MS-PBEl predicts that Ta$_2$WSiC$_4$ [P3m1] ((0001) plane strained biaxially by +0.75%) has a density of states N(E) averaged over approximately E$_F$ ± 0.2 eV of 0.473 states/eV per atom. HISS gives Sr$_2$Ru$_2$NiIrAs$_4$ [C222] ((010) plane strained biaxially by -3.6%, remaining dimensions unchanged) a density of states N(E) averaged over approximately E$_F$ ± 0.2 eV of 0.260 states/eV per atom, an energy difference ΔE with respect to the unstrained lattice of 48.29 meV/atom and an average in-plane stress (tensile positive) of -12.19 GPa. rev-vdW-DF2 gives TiGa [P4/mmm] (remark: doubtful) a density of states N(E) averaged over approximately E$_F$ ± 0.2 eV of 0.882 states/eV per atom. HSE06 gives AlB2-type HfB$_2$ [P6/mmm] ([1-100] axis strained by +2%, remaining dimensions unchanged) a density of states N(E) averaged over approximately E$_F$ ± 0.2 eV of 0.090 states/eV per atom, an energy difference ΔE with respect to the unstrained lattice of 7.476 meV/atom and a tension-positive uniaxial stress of 11.94 GPa. r2SCAN gives Cd$_3$SnTe$_4$ [Pm-3m] ([110]–[001] shear strain: +2.25%) a density of states N(E) averaged over approximately E$_F$ ± 0.2 eV of 0.174 states/eV per atom, an energy difference ΔE with respect to the unstrained lattice of 0.957 meV/atom and a shear stress of 0.474 GPa. MS0 gives RuSn4 [Ccce] (remark: doubtful) a density of states N(E) averaged over approximately E$_F$ ± 0.2 eV of 0.445 states/eV per atom. HSE06 predicts that BaPdNiSi [R3m] (constrained to the BaPdNiGa lattice) has a density of states N(E) averaged over approximately E$_F$ ± 0.2 eV of 0.552 states/eV per atom and a mean Fermi velocity ⟨v$_F$⟩ of 5.816 10⁵ m/s. r2SCAN+SOC gives TiTaCo2Si2 [Amm2] (-1.2% biaxial strain in the (010) plane) a density of states N(E) averaged over approximately E$_F$ ± 0.2 eV of 0.667 states/eV per atom, an energy difference ΔE with respect to the unstrained lattice of 1.628 meV/atom and an average in-plane stress (tensile positive) of -1.637 GPa. OFR2 predicts that DyAgCu$_4$ [F-43m] ((111) plane strained biaxially by +2%) (remark: doubtful) has a density of states N(E) averaged over approximately E$_F$ ± 0.2 eV of 1.399 states/eV per atom. r2SCAN+SOC predicts that an atomically thin sheet of Ge$_2$Te$_3$ [P-31m] (4 layers thick) has a density of states N(E) averaged over approximately E$_F$ ± 0.2 eV of 0.351 states/eV per atom. r2SCAN predicts that In$_2$GaAs$_2$Sb [P3m1] (-1.6% [0001] uniaxial strain) has a density of states N(E) averaged over approximately E$_F$ ± 0.2 eV of 0.047 states/eV per atom, an energy difference ΔE with respect to the unstrained lattice of 2.250 meV/atom and a tension-positive uniaxial stress of -1.558 GPa. r2SCAN predicts that NaC [Fm-3m] has a density of states N(E) averaged over approximately E$_F$ ± 0.2 eV of 1.084 states/eV per atom, a mean Fermi velocity ⟨v$_F$⟩ of 3.502 10⁵ m/s and a total energy with respect to the I41/acd structure of 2491 meV/atom. PBEsol predicts that hexagonal TiB$_2$ ([1-100]–[11-20] shear strain: +1.12%) has a density of states N(E) averaged over approximately E$_F$ ± 0.2 eV of 0.130 states/eV per atom, an energy difference ΔE with respect to the unstrained lattice of 0.998 meV/atom and a shear stress of 3.396 GPa. r2SCAN gives VIrSb [F-43m] (at 2.5 GPa) a density of states N(E) averaged over approximately E$_F$ ± 0.2 eV of 0.614 states/eV per atom, a mean Fermi velocity ⟨v$_F$⟩ of 2.373 10⁵ m/s, a near-E$_F$ spin polarization of 100 % and a largest local magnetic moment (spin contribution) of 1.186 Bohr magnetons. r2SCAN+rVV10 gives Sc$_2$Ti$_3$N$_4$ [P-3m1] (constrained to the Sc$_2$Hf$_3$N$_4$ lattice) (remark: doubtful) a density of states N(E) averaged over approximately E$_F$ ± 0.2 eV of 0.459 states/eV per atom. r2SCAN gives Si5GeSn4 [R3m] a density of states N(E) averaged over approximately E$_F$ ± 0.2 eV of 0.020 states/eV per atom. GFN1-xTB (tight binding) gives C$_2$Si$_3$ [Imma] (external pressure of 3 GPa) (remark: doubtful: it relaxed to a cell whose proportions differ from the given one's by over 8%) a density of states N(E) averaged over approximately E$_F$ ± 0.2 eV of 0.208 states/eV per atom. mBEEF gives an atomically thin sheet of InSb$_2$Se (bilayer, parallel stacking, Sb over In) a density of states N(E) averaged over approximately E$_F$ ± 0.2 eV of 0.392 states/eV per atom. BEEF-vdW gives MoPt$_3$Al$_2$ [P4/mmm] (constrained to the MoRh$_3$Al$_2$ lattice) a density of states N(E) averaged over approximately E$_F$ ± 0.2 eV of 0.647 states/eV per atom. TM predicts that Cu$_2$TeSe$_6$ [P-31m] (constrained to the Pd$_2$TeSe$_6$ lattice) (remark: doubtful) has a density of states N(E) averaged over approximately E$_F$ ± 0.2 eV of 0.643 states/eV per atom. TM gives BaMg$_2$Ag$_4$ [I4/mmm] a density of states N(E) averaged over approximately E$_F$ ± 0.2 eV of 0.330 states/eV per atom. HSE06 gives V$_2$CrMn [P4/mmm] a density of states N(E) averaged over approximately E$_F$ ± 0.2 eV of 0.516 states/eV per atom and a mean Fermi velocity ⟨v$_F$⟩ of 5.016 10⁵ m/s. PBEsol predicts that BaMnGe [P4/nmm] has a density of states N(E) averaged over approximately E$_F$ ± 0.2 eV of 0.822 states/eV per atom, a near-E$_F$ spin polarization of -40.84 % and a largest local magnetic moment (spin contribution) of 2.355 Bohr magnetons. In experiments on it, the ordered moment is 3.7 μB (powder, for Mn, neutron diffraction). AM05 gives BaY$_3$Pd [Pm-3m] (remark: doubtful) a density of states N(E) averaged over approximately E$_F$ ± 0.2 eV of 1.436 states/eV per atom.